Computed values

Task: estimate the r2SCAN meta-GGA result for Sr4MgGa3 (Pmm2).
Answer: energy above hull 71 meV/atom, cohesive energy 2.51 eV/atom and density 3.64 g/cm³

Task: estimate the r2SCAN meta-GGA result for Ca5 Pt2 (C2/c, no. 15).
Answer: mean Bader charge (Ca) 1.20 e and mean Bader charge (Pt) -2.99 e

Q: What does HSE06 hybrid DFT give for BaY₂F₈ (BYF) (P4/mmm, no. 123)?
A: The calculated least direct gap is 8.44 eV and the calculated band gap with spin-orbit coupling is 8.44 eV.

Task: estimate the r2SCAN meta-GGA result for TaRhIrGa (I-4m2).
Answer: states at the Fermi level per eV per atom of its element (Ta 5d) 0.29, states at the Fermi level per eV per atom of its element (Rh 4d) 0.19, states at the Fermi level per eV per atom of its element (Ir 5d) 0.13, states at the Fermi level per eV per atom of its element (Ga 4s) 0.004 and states at the Fermi level per eV per atom of its element (Ga 4p) 0.090

Task: estimate the DFT (PBEsol) result for Al1 Ga1 Se3 Sr1 Te1 (Aem2, no. 39) (constrained to the SrInAlTeSe₃ lattice).
Answer: static dielectric constant 12.4

Task: estimate the r2SCAN meta-GGA result for B2 Ir1 La2 N2 Ni1 (P4̄m2, no. 115).
Answer: quadrupole coupling size (Ni) 12.5 MHz, highest NQR line (Ni) 6.26 MHz and field gradient's asymmetry (B) 0.42

Task: estimate the rVV10 result for CO₂ (carbon dioxide) (P4₂/mnm, no. 136) (under 1.5 GPa).
Answer: elastic constant C33 28.89 GPa, elastic constant C44 12.90 GPa and Poisson's ratio (Hill average) 0.339
Measurements on CO2 (Pa-3) at ambient pressure find a Poisson's ratio of 0.26 (80 K).

Q: What does r2SCAN+rVV10 give for Sb₂Se₃ (antimony selenide) (P2₁/m, no. 11)?
A: The volume is 28.2 Å³ per atom.
Experimentally, Sb2Se3 (Pnma) has a volume of 26.92 Å³/atom (diffraction).

Q: What does r2SCAN shifted to the HSE06 gap give for O6 Ru2 Sr1 (P3̄1m, no. 162)?
A: The calculated onset above band gap is 0.13 eV, the onset of direct absorption at 10 per μm is 2.72 eV, the direct absorption at 589 nm is 0.00 per μm and the efficiency of an ideal solar cell 0.5 μm thick by direct absorption is 12.1 %.

Q: What does r2SCAN meta-GGA give for Ga2 Li3 (R3̄m, no. 166)?
A: The field gradient Vzz (Ga) is 0.73 ×10²¹ V/m², the field gradient's asymmetry (Ga) is 0.00, the quadrupole coupling size (Ga) is 3.02 MHz and the highest NQR line (Ga) is 1.51 MHz.

Task: estimate the r2SCAN meta-GGA result for alpha-CsHF2 (I4/mcm).
Answer: shear modulus 7.6 GPa, Young's modulus 20.5 GPa, Poisson ratio 0.35, density 3.91 g/cm³, hydrostatic bulk modulus 22.9 GPa and universal anisotropy index 0.91
Measurements on it find a density of 3.86 g/cm³.

Q: What does r2SCAN meta-GGA give for Ga2 Pt1 Sc1 (Cmcm, no. 63)?
A: The permittivity at 633 nm (ε1) is 0.73 and the permittivity at 633 nm (ε2) is 23.

Q: What does r2SCAN meta-GGA give for IrHgIn3 (Pm-3m)?
A: The interband ε2 (3 eV) is 18 and the interband ε2 (5 eV) is 6.7.

Task: estimate the r2SCAN+rVV10 with HSE06 band edges result for Ru(0001) on MgWO4(−111) (wolframite structure).
Answer: electron barrier 0.99 eV

Task: estimate the r2SCAN meta-GGA result for Al3 Cu2 Fe1 Sc2 Zr1 (Amm2, no. 38).
Answer: shear modulus 49.8 GPa, Young's modulus 129 GPa, Poisson ratio 0.30, density 4.95 g/cm³, hydrostatic bulk modulus 107 GPa and universal anisotropy index 0.42

Task: estimate the r2SCAN meta-GGA result for Au4 Ca1 Cd2 (I4/mmm, no. 139).
Answer: colour CIELAB (L*) 89, colour CIELAB (a*) -4, colour CIELAB (b*) 6 and colour CIELAB (C*) 7